Simulation summary

Crystal & Symmetry & Case & Method & Remark & Result & experiment \\
\hline
delta-GeS2 & I41/acd & electrons & HSE & - & (PF/τ)_max (300 K) 11 ×10¹⁰ W/(m K² s); (PF/τ)_max (600 K) 22 ×10¹⁰ W/(m K² s); (PF/τ)_max (900 K) 30 ×10¹⁰ W/(m K² s) & - \\
monoclinic HfS2Cl2 & #12 & two-dimensional (2D) nanosheet, 2 monolayers & HSE06+D3 & - & avg. NN distance r_NN 2.336 angstrom; thickness between the outermost atoms 10.34 angstrom; average spacing between neighboring layers 6.402 angstrom & - \\
monoclinic GaBiO3 & #14 & - & r²SCAN & - & average net Bader charge per Bi atom 1.94 e; average net Bader charge per Ga atom 1.94 e; average net Bader charge per O atom -1.29 e & - \\
Au7In2Ga2 & C2/m & at 10 GPa & HSE & - & calculated energy gap 0.00 eV & - \\
Y2AuSn & P21/m & - & r²SCAN & - & stiffness coefficient c46 -3.3 GPa & - \\
m-hafnium(IV) oxide & - & hafnium-site magnesium adjacent to hafnium-site magnesium & PBE0 & - & binding energy (positive = bound) for Mg_{Hf}[2-] + Mg_{Hf}[0] -> (Mg_{Hf}-Mg_{Hf})[2-] 0.67 eV & - \\
Mn2Ag2AlS6 & C2/m & (110) surface, 9.7 Å film & GGA-PBEsol & - & mean density of states in a window of roughly ±0.2 eV centred on E_F 0.448 states/eV per atom; spin polarization near the Fermi level -11.31 %; largest local spin magnetic moment μ_spin 3.002 μB & - \\
monoclinic CoZrScSi2 & #12 & - & r²SCAN & - & B_0 142 GPa & - \\
cubic HgRb2F6 & #225 & - & r²SCAN & - & mean Bader basin volume V_Bader of Rb 25.5 Å^3; mean Bader basin volume V_Bader of Hg 13.5 Å^3; mean Bader basin volume V_Bader of F 16.4 Å^3 & - \\
Ag3GeP7 & P21/m & at 600 K & r²SCAN & - & frequency below which phonons contribute 50% of κ_L 35 1/cm; frequency below which phonons contribute 90% of κ_L 104 1/cm & - \\
orthorhombic GaMnSe3 & #36 & - & r2SCAN+rVV10 & - & closest Ga–Se contact distance 2.36 angstrom; closest Mn–Se contact distance 2.54 angstrom & - \\
ZnAlAsSe & R3m & Ni on Zn's site, in the growth that favours it most & r2SCAN with HSE06 band edges & - & E_form at the VBM (q = +1) 1.37 eV; E_form at the VBM (q = 0) 1.16 eV; E_form at the VBM (q = -1) 2.60 eV; E_form at the VBM (q = -2) 5.22 eV & - \\
monoclinic TaS3(10-1)/fergusonite PrNbO4(22-1) interface & - & - & r2SCAN+rVV10 & this method failed a lab check: work of separation & work of separation (WoS) 0.39 J/m^2 & - \\
monoclinic Zn2MgO3 & #9 & (010) facet, 4.8 Å thick & HSE & - & calculated smallest valence-to-conduction band gap at the same k-point 3.434 eV & Zn2MgO3 (alloy, P63mc): band gap 3.99 eV (film, optical transmission) \\
Tl2InPu3O12 & C2 & - & r²SCAN & - & ΔE_hull 139 meV/atom; cohesive energy 4.93 eV per atom; crystallographic density D_x 7.24 g/cm3; formation energy per atom including spin-orbit coupling -2.193 eV per atom & - \\
Pm-3m HoTl(111) on R-3c InF3(0001) & - & - & r2SCAN+rVV10 & this method failed a lab check: work of separation & work of separation (WoS) 3.17 J/m^2 & - \\